Simulation summary

Q: What does HSE03 give for a (111)-oriented slab of EuPd₃ (roughly 7 Å in thickness, outermost Eu sites occupied by La)?
A: The near-Fermi-level density of states (DOS, window half-width ≈ 0.2 eV) is 0.545 states/eV per atom, the spin polarization near the Fermi level is 31.40 % and the largest local spin magnetic moment μ_spin is 6.267 μB.

Task: estimate the PBEsol result for MgIrCu2 (P4/mmm).
Answer: (ρλ)_avg over directions 8.334 10⁻¹⁶ Ω m², (ρλ)_ab 8.587 10⁻¹⁶ Ω m², ρλ figure of merit for c-axis transport 7.871 10⁻¹⁶ Ω m², VRH Poisson's ratio 0.324, longitudinal wave speed cL in a polycrystal 4.809 km/s and shear sound speed (polycrystalline) 2.453 km/s

Q: What does r2SCAN give for Hf₅AgSn₃ (P6₃/mcm)?
A: The shear modulus of elasticity is 60.6 GPa, the Young's modulus E is 156 GPa, the negative ratio of transverse to axial strain is 0.29, the crystal density is 11.9 g/cm3, the hydrostatic bulk modulus is 124 GPa and the universal anisotropy index A^U is 0.25.

As measured, PdF2 (P42/mnm) has a Néel temperature of 217 K (rutile).
Q: What does r2SCAN give for rutile-type PdF₂ (P4₂/mnm)?
A: The antiferromagnetic transition temperature is 301 K, the mean-field estimate of the ordering temperature is 419 K, the paramagnetic Curie temperature θp is -589 K, the magnon bandwidth W is 125 meV, the maximum spin wave speed c_max is 46 km/s and the magnon velocity (minimum) is 22 km/s.

Task: estimate the r2SCAN+U+rVV10 result for CuNi₅Br₁₂ (C2/m).
Answer: average volume per atom 23.7 Å3/atom

Task: estimate the r2SCAN result for CdSO₃ (P2₁/c).
Answer: E_form -1.35 eV atom⁻¹

Q: What does HSE06 give for the (100) surface of pyrite-type RuS2 (Pa-3) (ending in S over Ru, from the bulk band edges)?
A: The surface electron affinity χ is 4.20 eV.

Q: What does r2SCAN+rVV10 give for Rb₃MgGe₂Br₉ (P3̄m1)?
A: The average volume per atom is 31.8 Å3/atom.

Q: What does r2SCAN+rVV10 give for Cs₂La₄Cu₄S₉ (C2/m)?
A: The splitting of the top two valence bands is 0.07 eV.

Q: What does r2SCAN+rVV10 give for Y₂OI₃ (C2/m)?
A: The density-of-states mass of conduction electrons is 1.1 m_0, the effective density of states in the conduction band at 300 K is 2.9e+19 per cm³, the energy distance from the lowest conduction band to the next is 1.10 eV, the effective mass (holes) is 6.2 m_0, the valence band DOS mass is 7.5 m_0 and the effective density of states in the valence band at 300 K is 5.2e+20 per cm³.

Q: What does PBEsol give for Mg₃Hg₄Se₇ (R3m) (R3m ordering, 43% unlike pairs)?
A: The energy relative to the R3m ordering with 14% unlike pairs is 3.256 meV per atom.

Q: What does r2SCAN give for BaCo4B4 (P42/n)?
A: The average volume per atom is 11.1 Å3/atom.

Q: What does PBEsol give for MgTaPd₆ (P4/mmm) (remark: without LO-TO splitting)?
A: The highest-frequency Γ mode without LO–TO splitting is 260 cm-1.

Q: What does r2SCAN+rVV10 give for C8H6N2O5W (P-1)?
A: The E above hull is 375 meV per atom, the atomisation energy per atom is 5.32 eV atom⁻¹, the crystal density is 2.55 g/cm3 and the spin-orbit-corrected formation energy per atom is -0.410 eV atom⁻¹.

Task: estimate the r2SCAN result for HfZrCS (P6₃mc).
Answer: bare plasma frequency ωpl 3.35 eV, rms electron group velocity at EF 6.44 ×10⁵ m/s, bulk resistivity × electron mean free path 29.9 ×10⁻¹⁶ Ω m², smallest intraband plasma frequency 2.67 eV, largest intraband plasma frequency 3.64 eV and resistivity × MFP along the best axis 25.5 ×10⁻¹⁶ Ω m²

Q: What does PBEsol+DMFT give for BaNi₄O₈ (R3̄m)?
A: The long-time d-shell moment in the paramagnet (maximum over sites) is 1.590 μB and the largest instantaneous d-electron local moment is 1.713 μB.

Task: estimate the r2SCAN result for Ca₄Rh₄Si₃ (C2/c).
Answer: density of electronic states at εF 0.49 per eV per atom

Task: estimate the r2SCAN + spin-orbit coupling result for Hf₃Co₄Zn (R3̄m).
Answer: magnetocrystalline anisotropy K 0.68 MJ/m³, magneto-crystalline anisotropy energy E_MCA 0.12 meV per magnetic atom, anisotropy field 8.1 T, magnetic hardness parameter κ 4.39, upper bound on (BH)_max 9 kJ/m³ and spin magnetization 0.21 T

When SrCo2Al9 (P6/mmm) is measured, the Debye temperature is 436 K (calorimetric, relaxation calorimetry).
Task: estimate the r2SCAN result for SrCo2Al9 (P6/mmm).
Answer: highest lattice vibrational frequency 481 cm-1, average phonon frequency 248 cm-1, equivalent Debye temperature for the first phonon frequency moment 476 K, widest phononic band gap 110 cm-1, vibrational zero-point energy 46.1 meV per atom and constant-volume specific heat capacity at 298 K 0.586 kJ/(kg K)

Task: estimate the r2SCAN+U result for BaCr2(P2O7)2 (P-1) (at 600 K).
Answer: median mean free path Λ of thermal energy carriers 8.5 nm, κ-weighted median phonon speed 2.8 km/s and thermal-conductivity-weighted median phonon lifetime 3.2 ps

Task: estimate the HSE06+BSE result for chalcopyrite MgSiN₂.
Answer: index of refraction n at a wavelength of 589 nm accounting for electron-hole attraction 2.136

Q: What does r2SCAN give for VRu₆Si₅ (Cmmm)?
A: The (ρλ)_max (worst transport axis) is 82.5 ×10⁻¹⁶ Ω m².

Q: What does r2SCAN+U give for YNiNpO₆ (P3̄1c)?
A: The E above hull is 67 meV per atom and the crystal density is 6.76 g/cm3.

Task: estimate the r2SCAN+rVV10 result for Sr3SbSe4 (I4/mmm).
Answer: free-carrier plasma energy without interband screening 4.17 eV, smallest eigenvalue of the unscreened plasma frequency tensor 0.14 eV, lowest bulk plasmon energy 2.16 eV, width of the transparent region above the plasmon frequency 0.78 eV, solar absorptance of an opaque sample 48 % and fraction of daylight transmitted by a 10-nm-thick film 94 %